{"formula": "monoclinic K2CeAlSi4O12", "sg": "C2/c", "xc": "r2SCAN+U shifted to the HSE06 gap", "static refractive index n(0)": 1.54, "optical dielectric constant": 2.38, "real part of the complex refractive index at 589 nm": 1.55, "optical anisotropy Δn in the long-wavelength limit": 0.010, "Δn at 589 nm": 0.011, "Abbe number": 70}
{"formula": "triclinic BaBi6O4(PO4)4(1-10)", "sg": "P-1", "case": "terminated by Bi over O", "xc": "r²SCAN", "out-of-plane displacement of outer bismuth atoms (positive away from the slab centre) [Å]": -0.32}
{"formula": "orthorhombic Ag2SnSe3", "sg": "Imm2", "case": "conduction-band electrons", "xc": "r2SCAN with spin–orbit coupling", "remark": "The undoped crystal's own electrons and holes change the coefficient by 10 μV/K or more up to 10¹⁹ per cm³ at 300 K, up to 10²⁰ at 600 K and up to 10²⁰ at 900 K, and the second set's often at heavier doping and lower temperature too. Those values hang on the overlap, and on giving electrons and holes the same relaxation time. r2SCAN can close a real gap", "absolute Seebeck coefficient S(T = 300 K) at doping level N = 1e+18 cm⁻³ [μV/K]": -2, "absolute Seebeck coefficient S(T = 300 K) at doping level N = 1e+19 cm⁻³ [μV/K]": -29, "absolute Seebeck coefficient S(T = 300 K) at doping level N = 1e+20 cm⁻³ [μV/K]": -69, "absolute Seebeck coefficient S(T = 300 K) at doping level N = 1e+21 cm⁻³ [μV/K]": -25}
{"formula": "rhombohedral PbUSn2S6", "sg": "R3", "xc": "r2SCAN shifted to the HSE06 gap with spin–orbit coupling", "calculated absorption onset energy minus bandgap [eV]": 0.28, "photon energy at which the direct absorption coefficient reaches 10 μm⁻¹ [eV]": 1.45, "direct-transition absorption coefficient α(589 nm) [per μm]": 30, "ideal solar conversion efficiency of a 0.5 micron thick PV cell without phonon-assisted absorption [%]": 24.7}
{"formula": "In3O4", "sg": "Fd-3m", "xc": "r2SCAN+rVV10", "energy width ΔE of the transparent range above the lowest plasmon resonance [eV]": 0.00, "width of the photon-energy range with indefinite permittivity [eV]": 0.00, "chroma C*": 41, "L* colour parameter": 36, "a*": 31, "CIELAB b*": 27}
{"formula": "Ca4GeSb", "sg": "P4/mmm", "xc": "r²SCAN", "R(450 nm) [%]": 33, "R(550 nm) [%]": 31, "R(633 nm) [%]": 27, "R(650 nm) [%]": 26}
{"formula": "cubic InFeF3", "sg": "Pm-3m", "xc": "r2SCAN-L", "DOS near EF (about ±0.4 eV) [states/eV per atom]": 0.694, "spin polarization ratio near the Fermi energy [%]": -100, "highest spin moment of any atom [μ_B]": 3.674}
{"formula": "tetragonal AgSbSeS", "sg": "P4/mmm", "case": "Mössbauer hyperfine parameters of 121Sb", "xc": "r²SCAN", "isomer shift at Sb nuclei (InSb standard) [mm/s]": -6.08, "eQV_zz(Sb) [mm/s]": 3.23, "electric field gradient Vzz at Sb [×10²¹ V/m²]": -7.37, "Sb-site field-gradient asymmetry parameter": 0.00}
{"formula": "tetragonal GdZnSn2", "sg": "P4/nmm", "xc": "r²SCAN", "remark": "without LO-TO splitting", "highest Γ-point phonon frequency [cm-1]": 169}
{"formula": "monoclinic Ge5Si2", "sg": "Cm", "xc": "r²SCAN", "calculated largest eigenvalue gap in the neighborhood of the Fermi level [eV]": 0.647, "calculated HOMO-LUMO gap [eV]": 0.647}
{"formula": "tetragonal Pd4Ag3Sn", "sg": "I4/mmm", "xc": "r²SCAN", "400–700 nm absorption cross section per volume of a sphere in water in the small-particle limit [μm²/μm³]": 23, "700–1350 nm absorption cross section per volume of a sphere in water in the small-particle limit [μm²/μm³]": 5.4}
{"formula": "Mg2HgZnSe4", "sg": "I-42m", "xc": "r2SCAN+rVV10", "Mg-projected mean phonon frequency [cm-1]": 252, "Hg-projected mean phonon frequency [cm-1]": 60, "Zn-projected mean phonon frequency [cm-1]": 144, "Se-projected mean phonon frequency [cm-1]": 145}
{"formula": "Ruddlesden–Popper Sr3Ti2O7", "sg": "I4/mmm", "experiment": "electronic permittivity = 4.7 (powder, infrared reflectivity fit)", "xc": "r²SCAN", "optical dielectric constant": 4.90, "lowest zone-centre optical mode frequency [cm-1]": 85, "maximum zone-center phonon frequency with LO-TO splitting [cm-1]": 743}
{"formula": "cubic PdTl2Cl6(111)", "sg": "Fm-3m", "case": "film thickness 11.2 Å", "xc": "HSE03", "calculated minimum direct energy gap [eV]": 2.263}
{"formula": "orthorhombic Ba2Ge2Se5", "sg": "Pnma", "xc": "r2SCAN+rVV10", "ΔE(VB1–VB2) [eV]": 0.00}
{"formula": "RhBi on a Si(110) substrate", "xc": "r2SCAN with HSE06 band edges", "remark": "this method failed its lab check", "φBn [eV]": 0.47, "φBp [eV]": 0.65}
{"formula": "tetragonal scheelite BVO", "case": "under biaxial strain of +2% in the (001) plane, other dimensions fixed", "xc": "r²SCAN", "mean nearest-neighbour distance [Å]": 1.858, "shortest bond length from O to its first coordination sphere [Å]": 1.732, "maximum first-shell O–neighbour separation r_max [Å]": 1.732}
{"formula": "tetragonal W2MoCr", "sg": "P4/mmm", "xc": "r²SCAN", "density of states at the Fermi level with spin-orbit coupling [per eV per atom]": 0.47}
{"formula": "hexagonal RbY2CsS4", "sg": "P-6m2", "xc": "HSE", "calculated density [g/cm³]": 3.867, "mean nearest-neighbour distance [Å]": 2.927, "lattice parameter a [Å]": 4.073, "unit cell dimension c [Å]": 15.67, "avg. NN distance at the Cs site (6 neighbors) [Å]": 3.470}
{"formula": "amorphous Mg50Al40Si10 oxide", "xc": "r2SCAN+rVV10", "remark": "a learned potential made the glass; this method failed its lab check; its conductivities tend to be low", "thermal conductivity at 600 K from Allen-Feldman theory [W/(m·K)]": 1.69}
{"formula": "tetragonal Na3H2At", "sg": "I4/mmm", "xc": "HSE", "calculated bandgap energy [eV]": 4.18}
{"formula": "rhombohedral Cr2VMoO6", "sg": "R3", "case": "at a temperature of 300 K", "xc": "r2SCAN+U", "median mean free path (MFP) of heat-conducting phonons [nm]": 65, "median velocity of the phonons responsible for heat conduction [km/s]": 3.9, "median relaxation time τ of the heat carriers [ps]": 14}
{"formula": "orthorhombic Ti6MoZn5", "sg": "Cmmm", "xc": "r²SCAN", "Ti 3d orbital occupancy per atom": 3.1, "barycentre of the filled part of the Ti 3d band referenced to the Fermi energy [eV]": -1.34, "Mo 4d orbital occupancy per atom": 5.7, "barycentre of the filled part of the Mo 4d band referenced to the Fermi energy [eV]": -1.73, "Zn 3d orbital occupancy per atom": 9.9, "barycentre of the filled part of the Zn 3d band referenced to the Fermi energy [eV]": -7.13}
{"formula": "RhPdNiAl", "sg": "F-43m", "case": "(110) surface, 8.4 Å film", "xc": "SevenNet-l3i5 (machine-learned potential)", "γ_surf [J/m²]": 1.59}
{"formula": "hexagonal La3NiGaS7", "sg": "P6_3", "xc": "r²SCAN", "root-mean-square displacement of La along one axis at 298 K [Å]": 0.094, "root-mean-square displacement of Ni along one axis at 298 K [Å]": 0.098, "root-mean-square displacement of Ga along one axis at 298 K [Å]": 0.094, "root-mean-square displacement of S along one axis at 298 K [Å]": 0.096}
{"formula": "Al3GaSb4O16", "sg": "C2", "xc": "r²SCAN", "atomic volume [A^3/atom]": 10.2}
{"formula": "tetragonal bismuth arsenate", "sg": "I4_1/amd", "xc": "GGA-PBEsol", "remark": "doubtful: two programs disagree under PBEsol", "calculated bandgap energy [eV]": 3.24}
{"formula": "L12 TiPt3", "case": "[110] axis strained uniaxially by -3%", "xc": "r²SCAN", "calculated density [g/cm³]": 17.62, "mean nearest-neighbour distance [Å]": 2.692, "shortest bond length from Pt to its first coordination sphere [Å]": 2.692, "maximum first-shell Pt–neighbour separation r_max [Å]": 2.784, "average Poisson strain [%]": 0.871}
{"formula": "YPd2Si2", "sg": "I4/mmm", "xc": "r²SCAN", "unscreened intraband plasma energy [eV]": 5.56, "lowest bare plasma energy over all polarisations [eV]": 4.74, "lowest plasmon energy ħω_pl [eV]": 15.98, "−Re(ε)/Im(ε) at a wavelength of 633 nm": 0.49, "total solar absorptance of an opaque surface [%]": 39, "visible light transmittance of a 10 nm film [%]": 43}
{"formula": "orthorhombic YBiO3", "sg": "Pnma", "case": "at a temperature of 600 K", "xc": "r²SCAN", "lattice heat conductivity [W/(m·K)]": 2.5, "κ_lat without phonon-isotope scattering [W/(m·K)]": 2.5, "κ_lat (grain size 100 nm) [W/(m·K)]": 2.0, "phonon thermal diffusivity [mm²/s]": 0.95, "volumetric heat capacity at constant volume [MJ/(m³ K)]": 2.63, "heat-capacity-weighted anharmonic phonon linewidth as a percentage of frequency": 5.2}
{"formula": "tetragonal SrIrPdGa2", "sg": "I-4m2", "xc": "r²SCAN", "density of states at the Fermi level with spin-orbit coupling [per eV per atom]": 0.44}
{"formula": "monoclinic CaMg4V3O12", "sg": "Cc", "xc": "r2SCAN+U", "Pugh's ratio B/G": 1.96, "compressional wave velocity [km/s]": 7.65, "shear sound velocity [km/s]": 4.21, "average sound velocity [km/s]": 4.69, "Debye temperature [K]": 621, "lower limit of lattice thermal conductivity [W/(m·K)]": 1.8}